Simulation summary

r2SCAN gives monoclinic BaTi₂O₅ in C2 a constant-volume heat capacity at 50 K of 24.0 J/(mol K), a constant-volume heat capacity at 100 K of 64.0 J/(mol K), a constant-volume heat capacity at 200 K of 123.2 J/(mol K), a constant-volume heat capacity at 298 K of 153.6 J/(mol K), a constant-volume heat capacity at 600 K of 184.8 J/(mol K) and a constant-volume heat capacity at 1000 K of 193.6 J/(mol K).
r²SCAN+U gives rhombohedral CoTi₄(PO₄)₆ in R3̄ a constant-volume heat capacity at 50 K of 74 J/(mol K), a constant-volume heat capacity at 100 K of 210 J/(mol K), a constant-volume heat capacity at 200 K of 427 J/(mol K), a constant-volume heat capacity at 298 K of 560 J/(mol K), a constant-volume heat capacity at 600 K of 749 J/(mol K) and a constant-volume heat capacity at 1000 K of 822 J/(mol K).
r2SCAN gives AlB2-type ZrB₂ a constant-volume heat capacity at 50 K of 2.1 J/(mol K), a constant-volume heat capacity at 100 K of 12.0 J/(mol K), a constant-volume heat capacity at 200 K of 32.7 J/(mol K), a constant-volume heat capacity at 298 K of 48.0 J/(mol K), a constant-volume heat capacity at 600 K of 66.0 J/(mol K) and a constant-volume heat capacity at 1000 K of 71.4 J/(mol K). As measured, ZrB2 (P6/mmm) has a heat capacity of 48.37 J/(mol K) (AlB2 type, 298 K).
r2SCAN predicts that BaPtIrO6 in P312 has a constant-volume heat capacity at 50 K of 37.8 J/(mol K), a constant-volume heat capacity at 100 K of 76.5 J/(mol K), a constant-volume heat capacity at 200 K of 135.0 J/(mol K), a constant-volume heat capacity at 298 K of 170.1 J/(mol K), a constant-volume heat capacity at 600 K of 207.9 J/(mol K) and a constant-volume heat capacity at 1000 K of 217.8 J/(mol K).
r²SCAN+rVV10 gives triclinic KSbSeS in P1̄ a constant-volume heat capacity at 50 K of 41.6 J/(mol K), a constant-volume heat capacity at 100 K of 71.2 J/(mol K), a constant-volume heat capacity at 200 K of 90.0 J/(mol K), a constant-volume heat capacity at 298 K of 95.2 J/(mol K), a constant-volume heat capacity at 600 K of 98.4 J/(mol K) and a constant-volume heat capacity at 1000 K of 99.2 J/(mol K).
r2SCAN gives monoclinic Sr₂GdNbO₆ in P2₁/c a constant-volume heat capacity at 50 K of 44 J/(mol K), a constant-volume heat capacity at 100 K of 104 J/(mol K), a constant-volume heat capacity at 200 K of 174 J/(mol K), a constant-volume heat capacity at 298 K of 206 J/(mol K), a constant-volume heat capacity at 600 K of 236 J/(mol K) and a constant-volume heat capacity at 1000 K of 245 J/(mol K).
r²SCAN+rVV10 gives monoclinic Ba₆TeSe₂S₃ in C2/m a constant-volume heat capacity at 50 K of 146 J/(mol K), a constant-volume heat capacity at 100 K of 239 J/(mol K), a constant-volume heat capacity at 200 K of 282 J/(mol K), a constant-volume heat capacity at 298 K of 292 J/(mol K), a constant-volume heat capacity at 600 K of 298 J/(mol K) and a constant-volume heat capacity at 1000 K of 299 J/(mol K).
r2SCAN gives monoclinic LiLa₂ReO₆ in P2₁/c a constant-volume heat capacity at 50 K of 39 J/(mol K), a constant-volume heat capacity at 100 K of 92 J/(mol K), a constant-volume heat capacity at 200 K of 165 J/(mol K), a constant-volume heat capacity at 298 K of 201 J/(mol K), a constant-volume heat capacity at 600 K of 235 J/(mol K) and a constant-volume heat capacity at 1000 K of 244 J/(mol K).
r²SCAN+U gives tetragonal Rb₂Na₄Co₂O₅ in P4₂/mnm a constant-volume heat capacity at 50 K of 83 J/(mol K), a constant-volume heat capacity at 100 K of 176 J/(mol K), a constant-volume heat capacity at 200 K of 254 J/(mol K), a constant-volume heat capacity at 298 K of 285 J/(mol K), a constant-volume heat capacity at 600 K of 312 J/(mol K) and a constant-volume heat capacity at 1000 K of 320 J/(mol K).
r²SCAN+U+rVV10 gives monoclinic CrSiF₆·4H₂O in P2₁/c a constant-volume heat capacity at 50 K of 52 J/(mol K), a constant-volume heat capacity at 100 K of 118 J/(mol K), a constant-volume heat capacity at 200 K of 220 J/(mol K), a constant-volume heat capacity at 298 K of 286 J/(mol K), a constant-volume heat capacity at 600 K of 372 J/(mol K) and a constant-volume heat capacity at 1000 K of 416 J/(mol K).
r2SCAN gives monoclinic CaAs₂ in P2₁/m a constant-volume heat capacity at 50 K of 24.0 J/(mol K), a constant-volume heat capacity at 100 K of 50.7 J/(mol K), a constant-volume heat capacity at 200 K of 67.2 J/(mol K), a constant-volume heat capacity at 298 K of 71.1 J/(mol K), a constant-volume heat capacity at 600 K of 73.8 J/(mol K) and a constant-volume heat capacity at 1000 K of 74.4 J/(mol K).
r2SCAN gives monoclinic AlNbO4 in C2/m a constant-volume heat capacity at 50 K of 7.2 J/(mol K), a constant-volume heat capacity at 100 K of 31.8 J/(mol K), a constant-volume heat capacity at 200 K of 77.4 J/(mol K), a constant-volume heat capacity at 298 K of 104.4 J/(mol K), a constant-volume heat capacity at 600 K of 134.4 J/(mol K) and a constant-volume heat capacity at 1000 K of 144.0 J/(mol K). In experiments on AlNbO4 (C2/m), the heat capacity is 98.88 J/(mol K) (polycrystal, 273 K, DSC).
r2SCAN gives γ-TiCu in P4/nmm a constant-volume heat capacity at 50 K of 10.0 J/(mol K), a constant-volume heat capacity at 100 K of 27.6 J/(mol K), a constant-volume heat capacity at 200 K of 42.0 J/(mol K), a constant-volume heat capacity at 298 K of 46.0 J/(mol K), a constant-volume heat capacity at 600 K of 49.0 J/(mol K) and a constant-volume heat capacity at 1000 K of 49.6 J/(mol K).
r2SCAN gives trigonal BaPdV₂O₈ in P3̄ a constant-volume heat capacity at 50 K of 43 J/(mol K), a constant-volume heat capacity at 100 K of 101 J/(mol K), a constant-volume heat capacity at 200 K of 176 J/(mol K), a constant-volume heat capacity at 298 K of 218 J/(mol K), a constant-volume heat capacity at 600 K of 271 J/(mol K) and a constant-volume heat capacity at 1000 K of 288 J/(mol K).
r2SCAN predicts that cubic PdP₂ in Pa3̄ has a constant-volume heat capacity at 50 K of 6.9 J/(mol K), a constant-volume heat capacity at 100 K of 26.1 J/(mol K), a constant-volume heat capacity at 200 K of 52.5 J/(mol K), a constant-volume heat capacity at 298 K of 63.0 J/(mol K), a constant-volume heat capacity at 600 K of 71.7 J/(mol K) and a constant-volume heat capacity at 1000 K of 73.5 J/(mol K).
r²SCAN+rVV10 gives cubic Ba₄GeP₄ in P4̄3n a constant-volume heat capacity at 50 K of 89.1 J/(mol K), a constant-volume heat capacity at 100 K of 155.7 J/(mol K), a constant-volume heat capacity at 200 K of 200.7 J/(mol K), a constant-volume heat capacity at 298 K of 212.4 J/(mol K), a constant-volume heat capacity at 600 K of 221.4 J/(mol K) and a constant-volume heat capacity at 1000 K of 223.2 J/(mol K).
r²SCAN+rVV10 predicts that monoclinic Rb₂(OH)Br in P2₁/m has a constant-volume heat capacity at 50 K of 54.5 J/(mol K), a constant-volume heat capacity at 100 K of 81.0 J/(mol K), a constant-volume heat capacity at 200 K of 99.0 J/(mol K), a constant-volume heat capacity at 298 K of 106.5 J/(mol K), a constant-volume heat capacity at 600 K of 113.5 J/(mol K) and a constant-volume heat capacity at 1000 K of 116.5 J/(mol K).
r²SCAN+U predicts that triclinic SrFe₂(P₂O₇)₂ in P1̄ has a constant-volume heat capacity at 50 K of 50 J/(mol K), a constant-volume heat capacity at 100 K of 136 J/(mol K), a constant-volume heat capacity at 200 K of 262 J/(mol K), a constant-volume heat capacity at 298 K of 338 J/(mol K), a constant-volume heat capacity at 600 K of 449 J/(mol K) and a constant-volume heat capacity at 1000 K of 494 J/(mol K).
r²SCAN+rVV10 predicts that Sb2S3 in P21/c has a constant-volume heat capacity at 50 K of 42.0 J/(mol K), a constant-volume heat capacity at 100 K of 76.0 J/(mol K), a constant-volume heat capacity at 200 K of 106.0 J/(mol K), a constant-volume heat capacity at 298 K of 115.5 J/(mol K), a constant-volume heat capacity at 600 K of 122.0 J/(mol K) and a constant-volume heat capacity at 1000 K of 124.0 J/(mol K). Measurements on Sb2S3 (black, Pnma) find a heat capacity of 28.65 cal/(mol K) (298 K).
r²SCAN+U+rVV10 predicts that Mn(AsF6)2 in P-1 has a constant-volume heat capacity at 50 K of 66 J/(mol K), a constant-volume heat capacity at 100 K of 134 J/(mol K), a constant-volume heat capacity at 200 K of 234 J/(mol K), a constant-volume heat capacity at 298 K of 290 J/(mol K), a constant-volume heat capacity at 600 K of 348 J/(mol K) and a constant-volume heat capacity at 1000 K of 364 J/(mol K).
r²SCAN+rVV10 predicts that 2H-TaSe2 in P63/mmc has a constant-volume heat capacity at 50 K of 21.3 J/(mol K), a constant-volume heat capacity at 100 K of 48.0 J/(mol K), a constant-volume heat capacity at 200 K of 66.0 J/(mol K) and a constant-volume heat capacity at 298 K of 70.5 J/(mol K).
r²SCAN+rVV10 predicts that tetragonal Sr₅Bi₂O₂ in P4/mmm has a constant-volume heat capacity at 50 K of 95.4 J/(mol K), a constant-volume heat capacity at 100 K of 158.4 J/(mol K), a constant-volume heat capacity at 200 K of 200.7 J/(mol K), a constant-volume heat capacity at 298 K of 212.4 J/(mol K), a constant-volume heat capacity at 600 K of 221.4 J/(mol K) and a constant-volume heat capacity at 1000 K of 223.2 J/(mol K).
r2SCAN predicts that cubic GaAl₃N₄ in P4̄3m has a constant-volume heat capacity at 50 K of 5.6 J/(mol K), a constant-volume heat capacity at 100 K of 28.8 J/(mol K), a constant-volume heat capacity at 200 K of 83.2 J/(mol K), a constant-volume heat capacity at 298 K of 124.0 J/(mol K), a constant-volume heat capacity at 600 K of 174.4 J/(mol K) and a constant-volume heat capacity at 1000 K of 189.6 J/(mol K).
r2SCAN predicts that monoclinic ZnZrNb₂O₈ in P2 has a constant-volume heat capacity at 50 K of 32 J/(mol K), a constant-volume heat capacity at 100 K of 92 J/(mol K), a constant-volume heat capacity at 200 K of 181 J/(mol K), a constant-volume heat capacity at 298 K of 228 J/(mol K), a constant-volume heat capacity at 600 K of 277 J/(mol K) and a constant-volume heat capacity at 1000 K of 290 J/(mol K).
r2SCAN gives monoclinic DyNbO₄ in C2/c a constant-volume heat capacity at 50 K of 18.0 J/(mol K), a constant-volume heat capacity at 100 K of 48.6 J/(mol K), a constant-volume heat capacity at 200 K of 90.6 J/(mol K), a constant-volume heat capacity at 298 K of 113.4 J/(mol K), a constant-volume heat capacity at 600 K of 138.0 J/(mol K) and a constant-volume heat capacity at 1000 K of 145.2 J/(mol K).
r²SCAN+U predicts that rhombohedral CoSi(BO₃)₂ in R3̄ has a constant-volume heat capacity at 50 K of 7 J/(mol K), a constant-volume heat capacity at 100 K of 34 J/(mol K), a constant-volume heat capacity at 200 K of 96 J/(mol K), a constant-volume heat capacity at 298 K of 140 J/(mol K), a constant-volume heat capacity at 600 K of 205 J/(mol K) and a constant-volume heat capacity at 1000 K of 231 J/(mol K).
r2SCAN predicts that tetragonal LaIrP in I4₁md has a constant-volume heat capacity at 50 K of 30.3 J/(mol K), a constant-volume heat capacity at 100 K of 51.3 J/(mol K), a constant-volume heat capacity at 200 K of 66.0 J/(mol K), a constant-volume heat capacity at 298 K of 70.5 J/(mol K), a constant-volume heat capacity at 600 K of 73.8 J/(mol K) and a constant-volume heat capacity at 1000 K of 74.4 J/(mol K).
r2SCAN predicts that triclinic In(SeO₃)F in P1̄ has a constant-volume heat capacity at 50 K of 27.6 J/(mol K), a constant-volume heat capacity at 100 K of 60.6 J/(mol K), a constant-volume heat capacity at 200 K of 97.8 J/(mol K), a constant-volume heat capacity at 298 K of 117.0 J/(mol K), a constant-volume heat capacity at 600 K of 139.2 J/(mol K) and a constant-volume heat capacity at 1000 K of 145.2 J/(mol K).
r2SCAN gives rhombohedral Na₃CaMg₃AlF₁₄ in R3̄m a constant-volume heat capacity at 50 K of 73 J/(mol K), a constant-volume heat capacity at 100 K of 205 J/(mol K), a constant-volume heat capacity at 200 K of 376 J/(mol K), a constant-volume heat capacity at 298 K of 453 J/(mol K), a constant-volume heat capacity at 600 K of 521 J/(mol K) and a constant-volume heat capacity at 1000 K of 539 J/(mol K).
r²SCAN+rVV10 gives monoclinic Ba₂P₂Se₆ in P2₁/c a constant-volume heat capacity at 50 K of 104 J/(mol K), a constant-volume heat capacity at 100 K of 167 J/(mol K), a constant-volume heat capacity at 200 K of 212 J/(mol K), a constant-volume heat capacity at 298 K of 229 J/(mol K), a constant-volume heat capacity at 600 K of 244 J/(mol K) and a constant-volume heat capacity at 1000 K of 247 J/(mol K).
r2SCAN predicts that monoclinic Sc₃ZrO₆ in P2₁/m has a constant-volume heat capacity at 50 K of 13 J/(mol K), a constant-volume heat capacity at 100 K of 59 J/(mol K), a constant-volume heat capacity at 200 K of 146 J/(mol K), a constant-volume heat capacity at 298 K of 191 J/(mol K), a constant-volume heat capacity at 600 K of 232 J/(mol K) and a constant-volume heat capacity at 1000 K of 243 J/(mol K).
r2SCAN gives tetragonal CrBe₁₂ in I4/mmm a constant-volume heat capacity at 50 K of 4 J/(mol K), a constant-volume heat capacity at 100 K of 35 J/(mol K), a constant-volume heat capacity at 200 K of 133 J/(mol K), a constant-volume heat capacity at 298 K of 204 J/(mol K), a constant-volume heat capacity at 600 K of 285 J/(mol K) and a constant-volume heat capacity at 1000 K of 309 J/(mol K).